{"compound": "Ca3ZnO", "space_group": "Pm-3m", "method": "optB86b-vdW", "electronic density of states near the Fermi level (within about 0.2 eV) [states/eV per atom]": 0.656, "second-order elastic constant C44 [GPa]": 41.57}
{"compound": "Ca3Ni2Ge8", "space_group": "Cmmm", "method": "r2SCAN", "average volume per atom [Å³/atom]": 19.4}
{"compound": "HfGe", "space_group": "Fm-3m", "method": "r2SCAN", "average linear thermal expansivity at room temperature [ppm/K]": 7.7, "average linear thermal expansion coefficient between 300 and 1000 K [ppm/K]": 8.0, "coefficient of thermal expansion at room temperature in the full quasiharmonic approximation [ppm/K]": 7.9, "mode-averaged Grüneisen parameter ⟨γ⟩ at room temperature": 1.40, "rate of pressure rise with temperature at constant volume at room temperature [MPa/K]": 2.8, "volumetric expansion from zero-point vibrations relative to the static lattice [% of volume]": 0.29}
{"compound": "Mg3Nb2O8", "space_group": "Cmce", "system": "Al atom occupying a Mg lattice site, on the 8e position, fractional coordinates 0.25, 0.13, 0.25", "method": "r2SCAN with HSE06 band edges", "remark": "further charges may be stable", "(+/0) charge transition level above the VBM [eV]": 5.04, "donor ionization energy (+/0) [eV]": 1.07, "acceptor ionization energy (0/−) [eV]": 5.47, "(0/−) charge transition level below the CBM [eV]": 0.64}
{"compound": "sulvanite Cu3NbTe4", "space_group": "P-43m", "system": "interstitial Te", "method": "r2SCAN+rVV10 with HSE06 band edges", "remark": "further charges may be stable", "number of unpaired electrons per defect of charge +1": 1, "number of unpaired electrons per defect of charge 0": 0.00, "number of unpaired electrons per defect of charge -1": 1}
{"compound": "Rh5Ge2As", "space_group": "Pbam", "method": "r2SCAN", "abs. cross section per particle volume (small sphere in water, 400–700 nm) [μm²/μm³]": 14, "abs. cross section per particle volume (small sphere in water, 700–1350 nm) [μm²/μm³]": 4.4}
{"compound": "Zn2InGa2", "space_group": "P4/mbm", "method": "r2SCAN", "R at λ = 450 nm [%]": 93, "R at λ = 550 nm [%]": 93, "R at λ = 633 nm [%]": 93, "R at λ = 650 nm [%]": 93}
{"compound": "cubic ScPt3(110)/cubic Gd2O3(110) interface", "method": "r2SCAN+rVV10", "remark": "this method failed a lab check: work of separation", "ideal work of separation (W_sep) [J/m²]": 2.44}
{"compound": "TiNiSi-type MnNiSi", "method": "r2SCAN", "electronic density of states at the Fermi level N(EF) [per eV per atom]": 0.24}
{"compound": "EuMg3SiN4", "space_group": "I41/a", "experiment": "volume = 12.47 Å³/atom (293 K, diffraction)", "method": "r2SCAN", "average volume per atom [Å³/atom]": 12.4}
{"compound": "VSiTe3", "space_group": "P-1", "method": "r2SCAN+rVV10", "magnetization [T]": 0.17, "spin polarization P at the Fermi energy [%]": 80}
{"compound": "Sr2MgSn", "space_group": "Fm-3m", "method": "HSE06", "calculated energy gap [eV]": 0.00}